Computed values

silver iron indium oxide (Ag2FeInO4) (C2/m, monoclinic) was studied in DFT (PBEsol), where its volume equals 13.3 Å³/atom. F on Se's site in CuTiPSe5 (P-1) (site 2i at 0.28 0.44 0.67) was studied in r2SCAN+rVV10 with HSE06 band edges, where its transition level above valence band (+1/0) equals 0.41 eV, its transition level below conduction band (+1/0) equals 0.52 eV, its transition level above valence band (0/-1) equals 0.64 eV and its transition level below conduction band (0/-1) equals 0.29 eV. Bi2TeO6 (Cmce, orthorhombic) (-2% equibiaxial strain in (100)) was studied in HSE06 hybrid DFT, where its calculated band gap equals 2.86 eV. ScZrGa4 (Imm2) was studied in r2SCAN meta-GGA, where its permittivity at 633 nm (ε1) equals 4.5 and its permittivity at 633 nm (ε2) equals 23. Within r2SCAN meta-GGA, BaIr4B4 (P42/n) is found to have a density of 13.03 g/cm³, an energy above competing phases of 39 meV/atom, a cohesive energy of 6.59 eV/atom and a states at Fermi level of 0.48 per eV per atom. Within r2SCAN meta-GGA, a self-localized electron in barium zinc nitride (Ba2ZnN2) (I4/mmm, tetragonal) (remark: no self-trapped carrier was found) is found to have a trapping energy of 0.00 eV. potassium copper thorium sulfide (K3Cu3Th2S7) (Cmcm, orthorhombic) was studied in r2SCAN meta-GGA, where its calculated band gap equals 1.61 eV. In experiments on it, the optical gap is 2.49 eV (at an unstated temperature, by optical spectroscopy). Pb_Ga in potassium lithium gallium arsenide (K2LiGaAs2) (Cmce, orthorhombic) (1/4 substitution) was studied in PBEsol+D3 (remark: doubtful: the moment doesn't fit the electron count, so bands are partly filled on this k-mesh), where its calculated widest gap near the Fermi level equals 0.214 eV and its calculated gap between filled and empty levels equals 0.000 eV. Within r2SCAN meta-GGA, the (1 1 0) surface of titanium gallium carbide (Ti8GaC4) (I4/m, tetragonal) (top layer a half layer of Ga, then Ti) is found to have a surface energy of 2.22 J/m2. Within GLLB-SC, BeCdHgSe3 (P3m1) (-1% biaxial strain in the (0001) plane) is found to have a hole mass (harmonic mean over directions) of 0.232 m_e. S_F in yttrium fluoride (YF3) (P6_3/m, hexagonal) (under the most favorable growth conditions for the defect) was studied in r2SCAN with HSE06 band edges (remark: further charges may be stable), where its formation energy with Fermi level at valence band top (charge +3) equals -7.47 eV, its formation energy with Fermi level at valence band top (charge +2) equals -4.81 eV, its formation energy with Fermi level at valence band top (charge +1) equals -1.58 eV, its formation energy with Fermi level at valence band top (charge 0) equals 2.52 eV and its formation energy with Fermi level at valence band top (charge -1) equals 7.73 eV. Sr2B2S5 (P1, triclinic) was studied in r2SCAN+rVV10, where its elastic constant (C11) equals 35.1 GPa, its elastic constant (C12) equals 24.5 GPa, its elastic constant (C13) equals 28.1 GPa, its elastic constant (C22) equals 56.9 GPa, its elastic constant (C23) equals 13.6 GPa and its elastic constant (C33) equals 66.6 GPa. Within r2SCAN meta-GGA, the Ba-Ca-Ag compound BaCa2Ag (Cmcm, orthorhombic) is found to have a site moments (Ba) of 0.04 μB. Within r2SCAN meta-GGA, the Ir-Cu compound IrCu (P4/nmm, tetragonal) is found to have a formation energy of 0.06 eV/atom. Within M06-HF, gamma-TaNO is found to have a calculated smallest direct gap of 8.976 eV. Experiment gives it a smallest direct gap of 2.59 eV (powder, optical). Within r2SCAN meta-GGA, FeSi4P4 (P1, triclinic) (remark: signs depend on the cell's orientation) is found to have a piezoelectric strain coefficient (d31) of 0.1 pC/N, a piezoelectric strain coefficient (d32) of -0.2 pC/N, a piezoelectric strain coefficient (d33) of 0.6 pC/N, a piezoelectric strain coefficient (d34) of 1.3 pC/N, a piezoelectric strain coefficient (d35) of -0.8 pC/N and a piezoelectric strain coefficient (d36) of 0.3 pC/N. Within r2SCAN meta-GGA, the La-Co-Rh-Pd compound La6CoRh2Pd (R3, rhombohedral) is found to have a calculated band gap of 0.00 eV. YAc(CN2)3 (R3, rhombohedral) was studied in r2SCAN shifted to the HSE06 gap, where its refractive index at long wavelengths equals 1.87, its electronic permittivity equals 3.49, its refractive index at 589 nm equals 1.92, its birefringence at long wavelengths equals 0.459, its birefringence at 589 nm equals 0.508 and its Abbe number equals 25. zinc telluride (ZnTe) (shear strain of +3% between the [001] and [110] directions) was studied in DFT (PBEsol) (remark: without LO-TO splitting), where its highest zone-center phonon frequency equals 184 cm-1. In the lab, unstrained ZnTe (F-43m) shows a highest zone-centre phonon of 176.8 cm⁻¹ (inelastic neutron scattering at room temperature). Within HISS, the (0 1 0) surface of monoclinic double perovskite Sr2InNbO6 (11.5 Å thin film) is found to have a calculated band gap of 4.94 eV. Within HSE06 hybrid DFT, CeGeO (I4/mmm) is found to have a sizes of the largest moments within atomic spheres (Ce) of 0.78 μB. Within r2SCAN+rVV10, lanthanum indium antimonide (La2InSb) (Cmcm, orthorhombic) is found to have an absorption of a small sphere in water (400 to 700 nm) of 15 μm²/μm³ and an absorption of a small sphere in water (700 to 1350 nm) of 5.3 μm²/μm³. Within r2SCAN+rVV10, potassium lanthanum tin sulfide (K2La2SnS6) (C2/m, monoclinic) is found to have an electron density of states mass of 2.0 m_e, an effective density of conduction states at 300 K of 7.1e+19 per cm³, a distance to the next conduction band of 1.56 eV, a hole mass of 2.5 m_e, a hole density of states mass of 5.1 m_e and an effective density of valence states at 300 K of 2.9e+20 per cm³. Within r2SCAN+SOC, free carriers (electrons) in potassium selenide (KSe3) (C2, monoclinic) (remark: The undoped crystal's own electrons and holes change the coefficient by 10 μV/K or more up to 10¹⁸ per cm³ at 600 K and up to 10¹⁹ at 900 K, and the second set's often at heavier doping and lower temperature too. Those values hang on the gap, and on giving electrons and holes the same relaxation time. r2SCAN usually makes a gap too narrow. HSE06 gives these bands a gap of 1.12 eV) is found to have a highest power factor over relaxation time (with a coefficient of at least 100 microvolt per K, 300 K) of 12 ×10¹⁰ W/(m K² s).